Task: estimate the PBEsol+DMFT result for NbSnS4 [#10] (on the lattice of NbPtS4).
Answer: γ 8.244 mJ/(mol K²)

Q: What does PBEsol+DMFT give for WCoCu [#107] (on the lattice of WRuCu)?
A: The γ is 5.136 mJ/(mol K²).

Task: estimate the PBEsol+DMFT result for Y3FeGa5 [#189].
Answer: γ 44.829 mJ/(mol K²)

Task: estimate the PBEsol+DMFT result for CoNi3Se2S2 [P-42m] (2 + 2 superlattice).
Answer: γ 25.568 mJ/(mol K²)

Task: estimate the PBEsol+DMFT result for Sc5Nb2O12 [C2/m].
Answer: γ 3.08 mJ/(mol K²)

Q: What does PBEsol+DMFT give for Ta5Ru [C2/m] (-3% uniaxial strain along [010])?
A: The γ is 10.056 mJ/(mol K²).

Task: estimate the PBEsol+DMFT result for CoAgTe4 [#10] (at 0.5 GPa).
Answer: γ 6.918 mJ/(mol K²)

Q: What does PBEsol+DMFT give for ZrTiTe6 [#6]?
A: The γ is 5.432 mJ/(mol K²).

Task: estimate the PBEsol+DMFT result for niobium diboride (NbB2) [#194].
Answer: γ 0.687 mJ/(mol K²)
Experimentally, NbB2 (P6/mmm) has a Sommerfeld coefficient of 2.22 mJ/(mol K²) (roughly, below 10 K, by relaxation calorimetry, on a polycrystal).

Q: What does PBEsol+DMFT give for HfZrVTe6 [Cm]?
A: The γ is 62.028 mJ/(mol K²).

Q: What does PBEsol+DMFT give for RuCo8 [#139]?
A: The γ is 73.899 mJ/(mol K²).

Task: estimate the PBEsol+DMFT result for Co2ZnAl3 [#123].
Answer: γ 18.144 mJ/(mol K²)

Q: What does PBEsol+DMFT give for Ti4N [#221] (on the lattice of Zr4N)?
A: The γ is 25.010 mJ/(mol K²).

Q: What does PBEsol+DMFT give for Ti2Cu3Ga [#65]?
A: The γ is 26.136 mJ/(mol K²).

Task: estimate the PBEsol+DMFT result for a (101) slab of Ru2IrSi3 [#123] (5.6 Å film).
Answer: γ 8.472 mJ/(mol K²)

Q: What does PBEsol+DMFT give for Y3PdAg2 [#123]?
A: The γ is 11.268 mJ/(mol K²).

Q: What does PBEsol+DMFT give for Ta2AgPdAl2 [#12]?
A: The γ is 8.700 mJ/(mol K²).

Task: estimate the PBEsol+DMFT result for Zr2FeIr2CoAl2 [P-4m2].
Answer: γ 19.000 mJ/(mol K²)

Q: What does PBEsol+DMFT give for Fe6GaSi [P-6m2]?
A: The γ is 193.92 mJ/(mol K²).

Task: estimate the PBEsol+DMFT result for Ru5CoNi [#160].
Answer: γ 37.786 mJ/(mol K²)

Q: What does PBEsol+DMFT give for RbCoSe2 [#15]?
A: The γ is 15.856 mJ/(mol K²).

Q: What does PBEsol+DMFT give for Co2NiPt3Cu6 [#12]?
A: The γ is 186.6 mJ/(mol K²).

Task: estimate the PBEsol+DMFT result for a (110) slab of Fe2AgAl3 [#123] (8.1 Å film).
Answer: γ 55.698 mJ/(mol K²)

Q: What does PBEsol+DMFT give for CrRh6Au [#123]?
A: The γ is 29.032 mJ/(mol K²).

Task: estimate the PBEsol+DMFT result for Ti4NO [#10].
Answer: γ 11.040 mJ/(mol K²)

Task: estimate the PBEsol+DMFT result for NiAgBr6 [#12].
Answer: γ 23.552 mJ/(mol K²)

Q: What does PBEsol+DMFT give for Co5Ir [#12]?
A: The γ is 62.76 mJ/(mol K²).

Q: What does PBEsol+DMFT give for WIrRhAl [#139]?
A: The γ is 2.600 mJ/(mol K²).

Task: estimate the PBEsol+DMFT result for a (100) slab of Rh4Ni5 [#139] (3.9 Å film).
Answer: γ 108.45 mJ/(mol K²)

Q: What does PBEsol+DMFT give for TiCo2Al2 [#139]?
A: The γ is 49.760 mJ/(mol K²).

Task: estimate the PBEsol+DMFT result for Ta2NbW3 [#65].
Answer: γ 10.008 mJ/(mol K²)

Q: What does PBEsol+DMFT give for VPt3 [#59]?
A: The γ is 11.484 mJ/(mol K²).